First-principles data

With r²SCAN, we obtain for β-zirconium tetrafluoride a density ρ of 4.53 g/cm³, an energy above the lowest-energy combination of other phases of 6 meV per atom and a cohesive energy of the solid of 5.88 eV atom⁻¹. Experiment gives ZrF4 (C2/c) a density of 4.54 g/cm³ (monoclinic) and a cohesive energy of 5.85 eV per atom (heats of formation).
Calculations on Sr2HfSnO6 (space group P21/c) with r²SCAN yield a r2SCAN-calculated ε_inf of 4.00.
With MEAM (force field), we obtain for B11 ZrAg (space group P4/nmm) (+3.6% uniaxial strain along [110]) a cell volume per atom of 20 Å^3/atom. Experiment gives unstrained ZrAg (P4/nmm) a volume of 19.85 Å³/atom (diffraction).
Calculations on ordered Sc0.5Ga0.5N (space group P3m1, No. 156) (biaxially strained by -1% in the (0001) plane) with GGA-PBEsol yield a cell volume per atom of 13 Å^3/atom.
Calculations on Ru4MnTi2Sc (space group I4_1/amd, No. 141) with r²SCAN yield a maximum atomic magnetic moment μ_max of 3.54 μB, a magnetisation μ0M of 0.00 T, an abs(P(EF)) of 0.0 % and an energy change from FM to the most stable non-FM ordering of -43 meV per magnetic atom.
Calculations on BaPtC2 (space group P4/nmm) with r²SCAN+rVV10 yield an E_f of -0.3 eV atom⁻¹.
Calculations on TaWMoP3 (space group P3m1) with GGA-PBEsol yield an in-plane ρ0 × λ (⊥ c) of 13.94 10⁻¹⁶ Ω m², a c-axis resistivity scaling figure of merit (ρ0λ) of 10.77 10⁻¹⁶ Ω m², a Voigt-Reuss-Hill Poisson ratio ν_VRH of 0.254, a polycrystalline longitudinal sound velocity of 6.333 km s⁻¹, a transverse elastic wave velocity in the polycrystal of 3.639 km s⁻¹ and a Debye temperature derived from elastic moduli of 492.4 K.
Calculations on ordered Ba0.5Sr0.5TiO3 (space group R3m, No. 160) with HSE06 yield a theoretical Eg^dir of 3.72 eV. In experiments on Ba0.5Sr0.5TiO3 (alloy, Pm-3m), the smallest direct gap is 3.96 eV (film, optical transmittance).
With HSE06@PBE, we obtain for rock-salt sodium chloride (under an applied pressure of 6 GPa) a theoretical Eg of 7.2 eV. Experimentally, NaCl (Fm-3m) at ambient pressure has an optical gap of 7.9 eV (lowest absorption peak).
Calculations on Fe4LuP2 (space group P4_2/mnm, No. 136) (double counting: fixed, kelvin: 600) with PBEsol+DMFT at 600 K with a fixed double counting yield a relative DMFT spectral weight of the magnetic ions at the poorer gap edge (taken as 0 for no gap or a gap set by a wide band) of 0.0 %.
Calculations on CsNbAs2O8 (space group C2/m, No. 12) with HSE06 yield a theoretical Eg of 4.1 eV.
Calculations on CeFr2I4Br2 (space group Imm2, No. 44) with HSE06 yield a theoretical Eg^dir of 1.91 eV.
With GW (G₀W₀@r²SCAN), we obtain for ordered Ga0.5Al0.5As (space group P-4m2, No. 115) a theoretical Eg of 2.3 eV.
Calculations on Fe7La4Si6 (space group Im-3m, No. 229) with GGA-PBE yield an E_f of -0.3 eV atom⁻¹.
With GGA-PBE, we obtain for NbCu (space group I41/amd) (remark: doubtful: it includes the strain energy of another functional's geometry) an E_f of 0.2 eV atom⁻¹.
Calculations on Li2FeS2 (space group P3m1) with r²SCAN yield a density ρ of 2.73 g/cm³, an energy above the lowest-energy combination of other phases of 65 meV per atom and a cohesive energy of the solid of 3.81 eV atom⁻¹.
Calculations on HgTl2Se4 (space group I-4, No. 82) with r²SCAN+rVV10 yield a density ρ of 7.50 g/cm³, an energy above the lowest-energy combination of other phases of 40 meV per atom and a cohesive energy of the solid of 2.57 eV atom⁻¹.
Calculations on ordered Ta0.75Nb0.25C (space group I4/mmm, No. 139) with r²SCAN yield a lowest ω_opt(Γ) (< 0 if imaginary) of 123.4 1/cm.
With HSE06, we obtain for α-aluminum fluoride (space group R-3c, No. 167) (under an applied pressure of 10 GPa) a theoretical Eg of 11.1 eV. When AlF3 (R-3c) at ambient pressure is measured, the band gap is 11.0 eV (approximate value).
Calculations on AuTl3TeO5 (space group P-1, No. 2) with r²SCAN+rVV10 yield an E_f of -0.9 eV atom⁻¹.
Calculations on Li2CuSb (space group F-43m) (-1% uniaxial strain along [111]) with GGA-PBEsol yield a lowest ω_opt(Γ) (< 0 if imaginary) of 130.6 1/cm, a mean κ_lat (T = 300 K) of 4.562 W/mK, an in-plane (⊥ c) lattice thermal conductivity at 300 K of 4.377 W/mK, a lattice thermal conductivity in the c direction at 300 K of 4.933 W/mK and an isotropic average of the lattice thermal conductivity tensor at 300 K in the absence of isotopic disorder of 4.600 W/mK.
With r²SCAN+rVV10, we obtain for Li2Mn(OH)6 (space group P-3) a maximum atomic magnetic moment μ_max of 2.54 μB, a magnetisation μ0M of 0.00 T and an energy change from FM to the most stable non-FM ordering of -2 meV per magnetic atom.
Calculations on Cu2WO4 (space group P2/c) with HSE06 yield a theoretical Eg^dir of 2.54 eV. Experimentally, Cu2WO4 (P1) has a band gap of 1.97 eV (powder, diffuse reflectance).
Calculations on Pt3P2 (space group Ibam, No. 72) with r²SCAN yield a cell volume per atom of 16 Å^3/atom.